Calculated properties

crystal, space group, measured, method, remark, volume [Å³ per atom]
Mg2PdPt, Fm-3m, -, DFT (r2SCAN), -, 15.6
LaAlGe2O7, P21/c, -, DFT (r2SCAN), -, 12.5
cesium zinc borate fluoride (CsZn2(BO3)F2), R32, -, DFT (r2SCAN), -, 17.6
C2H8BrN, C2/m, -, r2SCAN+D3(BJ), -, 9.9
Cs2CuVO4, C2/m, -, r2SCAN+U, -, 22.5
CeZrPd2Sb2, P-3m1, -, DFT (PBEsol), not the ground state, 21.1
Sr2MgGa4Al3, P-4m2, -, DFT (r2SCAN), -, 21.8
BiSI, C2/m, BiSI (Pnma): volume = 29.62 Å³/atom (diffraction), HSE06+D3(BJ), -, 29.0